Calculated properties

- AgAu2Sn in P-6m2: DFT (PBEsol) lowest zone-center optical phonon frequency (negative if imaginary) 78.00 cm-1
- Cs4BiBr3 in C2/m: HSE06+D3 formation enthalpy -1.60 eV per atom
- CuF7FeSr in C2/c: a test of r2SCAN's magnetic order (no splitting calculated) average altermagnetic spin splitting (HSE06) 0.000 eV
- magnesium germanium nitride in P3m1, +1.6% biaxial strain in the (0001) plane, other dimensions held: hybrid DFT (HSE06) theoretical direct band gap 1.220 eV; vs experimental value: MgGeN2 (Pna21): band gap = 4.28 eV (film, optical transmittance)
- CuAlTe2 in R-3m: DFT (PBEsol) atomic volume 28.0 Å3/atom
- F5PoRb in Ima2: DFT (r2SCAN) atomic volume 17.2 Å3/atom
- AgAu(SeO4)2 in P1: r2SCAN+rVV10 pressure derivative of the average refractive index (dn/dP) 22.80 10⁻³ per GPa, max. stress optical coefficient (SOC) 68.91 per TPa, max. AOFM for longitudinal acoustic waves 68.3 10⁻¹⁵ s³/kg, maximum Brillouin figure of merit n⁷p²/(ρv) 1781.7 10⁻⁹ m² s/kg
- MoNaNbO6 in P21: DD-r2SCANH with spin-orbit coupling theoretical energy band gap 4.09 eV
- O9Pb3Ti2Zr in Pmm2: DFT (r2SCAN) G-modulus 44 GPa, elastic modulus 113 GPa
- Li3RhGe in R3m: DFT (PBEsol) theoretical density 4.75 g/cm³, total DOS at the Fermi energy 0.35 per eV per atom
- Y2GeSbS2 in P-4m2, wavelength: 633, thickness: 10: PBEsol, for the best-conducting or the mean polarisation energy of the lowest-lying plasmon mode for the most conducting or the mean polarization 17.10 eV
- ordered Hg0.5Zn0.5S in P3m1: DFT (r2SCAN) lowest zone-center optical phonon frequency (negative if imaginary) 39.97 cm-1
- NiNb2Se6 in P-3m1: r2SCAN+rVV10 theoretical density 6.32 g/cm³, ΔE vs. competing phases 20 meV atom⁻¹, atomisation energy per atom 4.63 eV per atom, total DOS at the Fermi energy 0.47 per eV per atom
- MnP-type vanadium arsenide (0 0 1) in Pnma, 12.5 Å film: DFT (PBE) γ_surf 1.68 J m-2
- CaCo4O5 in R-3m: r2SCAN+U theoretical density 5.67 g/cm³
- Rh4SbTe7 in R3: optB86b-vdW theoretical density 8.70 g/cm³, ΔE vs. competing phases 11 meV atom⁻¹, total DOS at the Fermi energy 0.67 per eV per atom
- B2CdO6Ti in P-31c: r2SCAN+rVV10 theoretical density 4.58 g/cm³, ΔE vs. competing phases 14 meV atom⁻¹, atomisation energy per atom 6.21 eV per atom
- ordered Cs0.5Rb0.5H in P4/mmm: DFT (PBEsol) theoretical energy band gap 1.88 eV
- AlCoMnNi in F-43m, double counting: fixed, kelvin: 600: PBEsol+DMFT at 600 K with a fixed double counting, paramagnetic DMFT gap in the paramagnetic phase 0.0 eV, maximum persistent local moment μ_loc (one Cartesian component, paramagnetic DMFT) 3.4 μ_B, largest single-axis instantaneous local moment from dynamical mean-field theory 3.58 μ_B
- thallium hexafluorosilicate in Fm-3m: DFT (r2SCAN) bulk modulus B_0 26 GPa
- cubic lanthanum dihydride, +2% biaxial strain in the (001) plane: DFT (PBEsol) lowest zone-center optical phonon frequency (negative if imaginary) 817.7 cm-1, phonon contribution to the basal-plane electrical resistivity at 300 K 17.76 uOhm cm, c-axis electron-phonon resistivity at 300 K 15.52 uOhm cm, electron-phonon coupling constant λ 0.200, electronic MFP λ_e (T = 300 K) 10.22 nm; vs experimental value: unstrained LaH2 (Fm-3m): resistivity = 30 μΩ cm (295 K)
- Co2O10Sr7 in Imm2: DFT (r2SCAN) theoretical density 5.29 g/cm³, ΔE vs. competing phases 31 meV atom⁻¹, atomisation energy per atom 5.20 eV per atom, total DOS at the Fermi energy 0.17 per eV per atom
- hexagonal diiron phosphide: WC (remark: doubtful) DOS within ~0.4 eV of E_F 1.001 states/eV per atom, spin polarization near E_F -34.65 %
- AgAl5Ta2 in P4/mmm: EAM (force field) lowest zone-center optical phonon frequency (negative if imaginary) 60.88 cm-1